{"compound": "monoclinic ScSbV2O8", "space_group": "P2, #3", "method": "LAK", "calculated band-gap energy [eV]": 2.76}
{"compound": "tetragonal Ba2HfS2Te2", "space_group": "I4/mmm, #139", "method": "HSE06", "calculated band-gap energy [eV]": 0.84}
{"compound": "orthorhombic La2Ru3", "space_group": "Cmce, #64", "method": "HSE06", "calculated band-gap energy [eV]": 0.00}
{"compound": "YBiO2Br2", "space_group": "P4mm", "method": "HSE06", "calculated band-gap energy [eV]": 3.44}
{"compound": "wolframite-type GaTaO4", "method": "LAK", "calculated band-gap energy [eV]": 4.34, "experiment": "band gap = 4.61 eV (powder, diffuse reflectance)"}
{"compound": "monoclinic Rh2PtZn", "space_group": "C2/m, #12", "method": "HSE06", "calculated band-gap energy [eV]": 0.00}
{"compound": "trigonal LiCeMg2Ge2", "space_group": "P-3m1, #164", "method": "r2SCAN", "calculated band-gap energy [eV]": 0.00}
{"compound": "monoclinic Al2B2AsBi3", "space_group": "C2, #5", "system": "in the Ga2B2AsBi3 lattice", "method": "vdW-DF3-opt2", "remark": "doubtful: the gap is so narrow that the bands may be crossed or inverted", "calculated band-gap energy [eV]": 0.02}
{"compound": "trigonal Rb3MnCr2Cl9", "space_group": "P-3m1, #164", "method": "HSE06", "calculated band-gap energy [eV]": 1.45}
{"compound": "trigonal PbRuTeO6", "space_group": "P312, #149", "system": "(0001)-plane biaxial strain: +1%", "method": "HISS", "calculated band-gap energy [eV]": 2.94}
{"compound": "monoclinic Na3Ni2SbO6", "space_group": "C2/m, #12", "method": "r2SCAN+U", "calculated band-gap energy [eV]": 3.15}
{"compound": "monoclinic EuCl2F", "space_group": "C2/c, #15", "method": "r2SCAN", "calculated band-gap energy [eV]": 0.07}